[r²SCAN and r²SCAN+rVV10] Cd2SeS in P-4m2: high-frequency dielectric constant = 6.00, ε0 − ε∞ = 3.42, refractive index n = 2.45, Δn = 0.003, electronic zero-frequency reflectivity R(0) = 0.176, optical polarizability = 15.9 Å³ per formula unit [measured: Cd2SeS (alloy, P63mc): refractive index = 2.35 (film, transmission)]